We ran r²SCAN on Ca2CuIrN (P4/mmm, no. 123) and found that its ΔEf is -0.52 eV/atom. We ran r2SCAN+D3(BJ)-ATM on monoclinic Ca2Nb2O7 and found that its ΔEf is -3.23 eV/atom. Experiment gives it a formation enthalpy of -3346 kJ/mol, or -3.153 eV/atom (298.15 K). We ran r2SCAN+rVV10 on Fe2S3 (Cmc21, no. 36) and found that its ΔEf is -0.44 eV/atom. When Ba2Cu2NiO2Se2 (I4/mmm, no. 139) is calculated with AM05 (remark: doubtful: it includes the strain energy of another functional's geometry), the ΔEf is -1.22 eV/atom. When NpCo2Si2 (I4/mmm) is calculated with r²SCAN, the ΔEf is -0.60 eV/atom. We ran r²SCAN on NiPd4 (I4/mmm, no. 139) and found that its ΔEf is -0.02 eV/atom. We ran r²SCAN on Br2Cu3F6Ge (C2/m, no. 12) and found that its ΔEf is -1.62 eV/atom. When Bi2OSr3 (Cmcm, no. 63) is calculated with r2SCAN+rVV10, the ΔEf is -1.67 eV/atom. We ran r²SCAN on L12 Pd3V and found that its ΔEf is -0.28 eV/atom. We ran r2SCAN+rVV10 on Ba3Br2Se2 (C2/m, no. 12) and found that its ΔEf is -2.36 eV/atom. We ran r2SCAN+D3(BJ)-ATM on FrNbSe4Tl2 (I-42m, no. 121) and found that its ΔEf is -0.89 eV/atom. We ran r²SCAN on BFe2Ni (Pnma, no. 62) and found that its ΔEf is -0.15 eV/atom. We ran r²SCAN on hcp Hf and found that its ΔEf is 0.00 eV/atom. We ran r²SCAN on Ga2Li4PdRu (P-4m2, no. 115) and found that its ΔEf is -0.39 eV/atom. We ran r²SCAN on Mn2Fe5GaN8 (I4/mmm) and found that its ΔEf is -0.10 eV/atom. We ran r2SCAN+rVV10 on BiNa2PuSe4 (P2/m, no. 10) and found that its ΔEf is -1.31 eV/atom.